DFT results

Q: What does r2SCAN with HSE06 band edges give for Li on Zn's site in ZnSb2O6 (P42/mnm) (in the growth that favours it most) (remark: further charges may be stable)?
A: The defect formation energy with E_F halfway between the VBM and CBM is 1.37 eV.

Q: What does r2SCAN give for W2FePt (P4/mmm)?
A: The mean Bader charge on tungsten atoms is 0.52 e, the mean Bader charge on iron atoms is 0.26 e and the mean Bader charge on platinum atoms is -1.30 e.

Q: What does r2SCAN with spin–orbit coupling give for K6GaP5 (Pmmn)?
A: The spin splitting ΔE_VB is 0.00 meV, the valence-band spin-splitting constant is 0.00 eV Å, the conduction-band spin splitting Δ_c is 0.00 meV and the linear spin-splitting coefficient of the conduction band is 0.00 eV Å.

Q: What does HSE06 give for the (001) surface of BaGe2P2 (P42mc) (ending in Ba over 2 Ge, from the bulk band edges)?
A: The E_vac − E_CBM is 1.8 eV.

Q: What does r2SCAN give for Ti2Mn2RhIrSi2 (P-4m2)?
A: The EFG tensor eigenvalue V_zz for Ti is 0.88 ×10²¹ V/m², the EFG asymmetry (Ti) is 0.97, the magnitude of C_Q(Ti) is 5.24 MHz, the frequency of the uppermost Ti NQR line is 1.01 MHz, the EFG tensor eigenvalue V_zz for Rh is 0.25 ×10²¹ V/m² and the EFG asymmetry (Rh) is 0.00.

Q: What does r2SCAN+rVV10 give for RbGaPaBr6 (P-31c)?
A: The n-type DOS effective mass is 23 mₑ, the N_C (300 K) is 2.8e+21 per cm³, the separation between the lowest conduction band and the next one of the same spin is 0.00 eV, the separation between E_c↑ and E_c↓ is 0.40 eV, the density of states effective mass of holes is 22 mₑ and the effective DOS N_v (T = 300 K) is 2.6e+21 per cm³.

Task: estimate the HSEsol result for Y3Zn2Ga (P-3m1).
Answer: average DOS within approximately ±0.2 eV of the Fermi level 0.595 states/eV per atom

Q: What does DD-r2SCANH with spin-orbit coupling give for LaAlF6 (R-3m)?
A: The bandgap difference (lowest direct − fundamental, DD-r2SCANH) is 0.40 eV.

Task: estimate the GFN1-xTB (tight binding) result for InGaAl3P5 (R3m) (+3.6% biaxial strain in the (0001) plane).
Answer: V/N 24 Å^3/atom

Experiment gives TiS3 (P21/m) a band gap of 0.9 eV (77 K, photocurrent spectroscopy).
Q: What does vdW-DF3-opt1 give for TiS3 (Cmcm) (remark: doubtful: the gap is so narrow that the bands may be crossed or inverted)?
A: The calculated band gap E_g is 0.1 eV.

Task: estimate the r2SCAN result for AgZn3Al4 (C2/m).
Answer: product of resistivity and electron mean free path along the least favourable axis 9.60 ×10⁻¹⁶ Ω m²

Q: What does r2SCAN shifted to the HSE06 gap with spin–orbit coupling give for Li3CuAt4 (I-42m)?
A: The zero-frequency electronic refractive index is 2.02, the ion-clamped dielectric constant is 4.07, the refractive index at a wavelength of 589 nm is 2.12, the Δn (long-wavelength limit) is 0.000, the birefringence at 589 nm is 0.001 and the lowest photon energy with direct absorption coefficient α_dir ≥ 1 μm⁻¹ is 2.72 eV.

Task: estimate the r2SCAN+rVV10 result for FrGeAt3 (R3m).
Answer: mean Bader charge on francium atoms 0.83 e, mean Bader charge on germanium atoms 0.51 e and mean Bader charge on astatine atoms -0.45 e

Q: What does r2SCAN+rVV10 and r2SCAN give for C3H4KN7O (P21)?
A: The Frohlich constant for electrons is 7.23 and the average ħω_LO is 35 meV.

Task: estimate the r2SCAN result for KAgSO4 (P63).
Answer: energy separation between the two highest valence bands 0.00 eV

Q: What does BEEF-vdW give for a neutral Zr antisite on the Ta site in ordered Hf0.5Zr0.5TaGe (I4mm) (30-atom cell, μ_i = μ_i(pure element)) (remark: doubtful: it includes the strain energy of another functional's geometry)?
A: The formation enthalpy is 0.2 eV.

Q: What does r2SCAN give for La2YSn2 (P4/mbm)?
A: The n(Sn 5s) per atom summed over filled states is 1.3, the DOS-weighted average of E − E_F over occupied Sn 5s states is -7.23 eV, the n(Sn 5p) per atom summed over filled states is 3.0 and the DOS-weighted average of E − E_F over occupied Sn 5p states is -1.92 eV.

Q: What does PBEsol+SOC give for CoPt7Ge2 (Cm)?
A: The highest spin magnetic moment among all atomic sites is 1.777 Bohr magnetons and the largest magnitude of the atomic orbital moment μ_L is 0.082 Bohr magnetons.

Q: What does r2SCAN give for La6In2Al (P-62m)?
A: The μ_0M_s is 0.12 T and the spin polarization of the density of states at the Fermi level is 87 %.

Task: estimate the r2SCAN result for La4AuGeO (Cmcm).
Answer: interband contribution to ε_2 at 0.5 eV 49, interband contribution to ε_2 at 0.75 eV 37, interband contribution to ε_2 at 1 eV 25, interband contribution to ε_2 at 1.25 eV 25, interband contribution to ε_2 at 1.5 eV 23 and interband contribution to ε_2 at 2 eV 12

Q: What does r2SCAN+U give for BaAc2Mn2O7 (I4/mmm)?
A: The wavelength of the dip in R(λ) is 600 nm and the reflectance at the dip is 8 %.

Q: What does r2SCAN+rVV10 give for ScOCl (Pmmn) (at 300 K)?
A: The a-axis lattice thermal conductivity of a single 100 nm grain is 10 W m-1 K-1, the b-axis lattice thermal conductivity of a single 100 nm grain is 8.0 W m-1 K-1 and the lattice thermal conductivity along the c axis within a single 100 nm grain is 0.63 W m-1 K-1.

Q: What does r2SCAN+rVV10 give for CdAl2SiN4 (Pc)?
A: The bulk elastic modulus is 202 GPa.

Task: estimate the r2SCAN result for Pt8CuGa2 (C2/m).
Answer: mean Pt Bader volume 16.6 Å³, mean Cu Bader volume 10.5 Å³ and mean Ga Bader volume 9.9 Å³

Task: estimate the r2SCAN result for V2MoPd (P4/mmm).
Answer: magnetic moment per atom 0.0 μB per atom

Q: What does r2SCAN give for Sr3PdIrO6 (C2/c)?
A: The maximum integrated spin magnetization within an atomic sphere is 0.45 Bohr magnetons, the average spin splitting within 1 eV below the valence band maximum is 0.021 eV, the average spin splitting in the lowest 1 eV of unoccupied states is 0.009 eV and the min E(other magnetic orders) − min E(altermagnetic orders) is 0.3 meV per magnetic atom.

Q: What does r2SCAN give for Nb14FePt (P4/mmm)?
A: The mean Nb Bader volume is 17.0 Å³, the mean Fe Bader volume is 16.0 Å³ and the mean Pt Bader volume is 23.0 Å³.

Task: estimate the r2SCAN result for AuSn (P21/m).
Answer: real permittivity ε′ at 633 nm -27 and imaginary part of the dielectric function at 633 nm 20

Q: What does r2SCAN give for CsRbTiO3 (C2/c)?
A: The hole effective mass along a direction 13° from [10−1] is 0.88 mₑ and the hole effective mass along a direction 4° from [101] is 3.7 mₑ.

Q: What does r2SCAN give for YO2 (P-1)?
A: The mean Y Bader volume is 12.6 Å³ and the mean O Bader volume is 14.0 Å³.

Task: estimate the HSE06 result for a Cd antisite on the As site in NaCdAs (Pnma).
Answer: (+1/0) level relative to the valence band maximum 0.23 eV and (+1/0) level's depth below the conduction band minimum 0.00 eV

Task: estimate the r2SCAN+rVV10 result for TlPaI6 (C2/m).
Answer: distance to the convex hull 0.0 meV atom⁻¹, atomisation energy per atom 3.20 eV per atom, ρ_calc 5.41 g/cm³ and heat of formation with spin-orbit effects included -0.945 eV per atom